Calculated properties

Cr3(P2O7)2 in P-1 by r2SCAN+U => volume per atom 11.3 Å³/atom
Cd4SeTe3 in I-42m by r2SCAN+D3(BJ)-ATM (remark: without LO-TO splitting) => ω_max(Γ) 174 cm^-1
chalcopyrite cadmium germanium diphosphide in I-42d, mobile electrons by HSE06 with spin–orbit coupling => (S²σ/τ)_max at T = 300 K 22 ×10¹⁰ W/(m K² s), (S²σ/τ)_max at T = 600 K 65 ×10¹⁰ W/(m K² s), (S²σ/τ)_max at T = 900 K 100 ×10¹⁰ W/(m K² s)
beta-antimony tritelluride by r2SCAN+rVV10 => volume per atom 31.8 Å³/atom [lab value: Sb2Te3 (R-3m): volume 31.97 Å³/atom (302 K, diffraction)]